| crystal | space group | functional | remark | result | experiment |
|---|---|---|---|---|---|
| ZrSe5 | #63 | r2SCAN+rVV10 | - | second-order elastic constant C44 1.8 GPa; second-order elastic constant C55 36.3 GPa; second-order elastic constant C66 6.3 GPa | - |
| CsMg2Zn2P3 | Pmmm | r2SCAN meta-GGA | - | second-order elastic constant C44 13.6 GPa; second-order elastic constant C55 19.2 GPa; second-order elastic constant C66 32.5 GPa | - |
| Cs2Ni3S4 | #194 | r2SCAN+rVV10 | - | second-order elastic constant C11 71.2 GPa; second-order elastic constant C12 37.2 GPa; second-order elastic constant C13 14.5 GPa; second-order elastic constant C33 36.3 GPa; second-order elastic constant C44 1.3 GPa | - |
| AgCrO3F | #12 | r2SCAN meta-GGA | - | second-order elastic constant C11 17.3 GPa; second-order elastic constant C12 13.2 GPa; second-order elastic constant C13 11.8 GPa; second-order elastic constant C22 26.5 GPa; second-order elastic constant C23 12.6 GPa; second-order elastic constant C33 34.8 GPa | - |
| Na2BeSiO4 | #14 | r2SCAN meta-GGA | - | second-order elastic constant C11 185 GPa; second-order elastic constant C12 70.7 GPa; second-order elastic constant C13 71.4 GPa; second-order elastic constant C22 149 GPa; second-order elastic constant C23 38.9 GPa; second-order elastic constant C33 165 GPa | - |
| GeO2N | P2/m | r2SCAN+rVV10 | - | second-order elastic constant C46 0.2 GPa | - |
| TiIrIn | #12 | r2SCAN meta-GGA | elastically unstable | second-order elastic constant C11 178 GPa; second-order elastic constant C12 76.8 GPa; second-order elastic constant C13 95.6 GPa; second-order elastic constant C22 188 GPa; second-order elastic constant C23 94.1 GPa; second-order elastic constant C33 182 GPa | - |
| A-site-ordered BaNdMn2O6 | - | r2SCAN+U | - | second-order elastic constant C11 298 GPa; second-order elastic constant C12 121 GPa; second-order elastic constant C13 115 GPa; second-order elastic constant C33 302 GPa; second-order elastic constant C44 116 GPa; second-order elastic constant C66 120 GPa | - |
| Mg3Ti2TaN6 | C2/m | r2SCAN meta-GGA | - | second-order elastic constant C11 401 GPa; second-order elastic constant C12 107 GPa; second-order elastic constant C13 138 GPa; second-order elastic constant C22 504 GPa; second-order elastic constant C23 81.3 GPa; second-order elastic constant C33 435 GPa | - |
| CaNi2SiP | #129 | r2SCAN meta-GGA | - | second-order elastic constant C11 226 GPa; second-order elastic constant C12 56.4 GPa; second-order elastic constant C13 102 GPa; second-order elastic constant C33 208 GPa; second-order elastic constant C44 85.3 GPa; second-order elastic constant C66 56.0 GPa | - |
| Cu2TeBr6 | #148 | r2SCAN+rVV10 | - | second-order elastic constant C15 1.9 GPa | - |
| C7H7NO3 | #2 | r2SCAN+rVV10 | - | second-order elastic constant C44 7.3 GPa; second-order elastic constant C55 23.0 GPa; second-order elastic constant C66 7.9 GPa; second-order elastic constant C14 -2.4 GPa; second-order elastic constant C15 8.5 GPa; second-order elastic constant C16 -3.7 GPa | - |
| Sr3LaNb3O12 | #146 | r2SCAN meta-GGA | - | second-order elastic constant C15 -7.0 GPa | - |
| Ca2RhIr4B4 | Fmmm | r2SCAN meta-GGA | - | second-order elastic constant C11 403 GPa; second-order elastic constant C12 87.6 GPa; second-order elastic constant C13 103 GPa; second-order elastic constant C22 275 GPa; second-order elastic constant C23 123 GPa; second-order elastic constant C33 422 GPa | - |
| C12H14Cl4N2O2U | P-1 | r2SCAN+rVV10 | - | second-order elastic constant C11 32.0 GPa; second-order elastic constant C12 14.1 GPa; second-order elastic constant C13 15.7 GPa; second-order elastic constant C22 23.6 GPa; second-order elastic constant C23 15.6 GPa; second-order elastic constant C33 24.6 GPa | - |
| L12 Ni3Ga | - | r2SCAN meta-GGA | - | second-order elastic constant C11 271 GPa; second-order elastic constant C12 170 GPa; second-order elastic constant C44 134 GPa | C11 = 191.1 GPa (rectangular parallelepiped resonance), C12 = 123.2 GPa (rectangular parallelepiped resonance), C44 = 107.5 GPa (rectangular parallelepiped resonance) |
| BaAl2Te2Se2 | Cccm | r2SCAN+rVV10 | - | second-order elastic constant C44 9.9 GPa; second-order elastic constant C55 9.5 GPa; second-order elastic constant C66 23.0 GPa | - |
| VCrMnGe | #216 | r2SCAN meta-GGA | - | second-order elastic constant C11 266 GPa; second-order elastic constant C12 152 GPa; second-order elastic constant C44 133 GPa | - |
| Rb2RhF6 | #164 | r2SCAN meta-GGA | elastically unstable | second-order elastic constant C11 36.3 GPa; second-order elastic constant C12 45.8 GPa; second-order elastic constant C13 17.7 GPa; second-order elastic constant C33 41.9 GPa; second-order elastic constant C44 13.9 GPa; second-order elastic constant C14 -1.6 GPa | - |
| Hf3Ti2Al3 | #193 | r2SCAN meta-GGA | - | second-order elastic constant C11 230 GPa; second-order elastic constant C12 90.6 GPa; second-order elastic constant C13 56.8 GPa; second-order elastic constant C33 214 GPa; second-order elastic constant C44 75.7 GPa | - |
| Ag2MgP2S6 | C2/c | r2SCAN+rVV10 | - | second-order elastic constant C44 7.1 GPa; second-order elastic constant C55 8.3 GPa; second-order elastic constant C66 32.7 GPa; second-order elastic constant C15 -0.6 GPa; second-order elastic constant C25 0.0 GPa; second-order elastic constant C35 1.0 GPa | - |
| Sc5Cu | #12 | r2SCAN meta-GGA | - | second-order elastic constant C46 -4.9 GPa | - |
| LaNi2Cu4 | #139 | r2SCAN meta-GGA | - | second-order elastic constant C11 174 GPa; second-order elastic constant C12 126 GPa; second-order elastic constant C13 81.9 GPa; second-order elastic constant C33 219 GPa; second-order elastic constant C44 45.0 GPa; second-order elastic constant C66 58.9 GPa | - |
| Sr2MgRh4Bi3 | #115 | r2SCAN meta-GGA | - | second-order elastic constant C11 110 GPa; second-order elastic constant C12 61.4 GPa; second-order elastic constant C13 81.8 GPa; second-order elastic constant C33 125 GPa; second-order elastic constant C44 30.1 GPa; second-order elastic constant C66 27.0 GPa | - |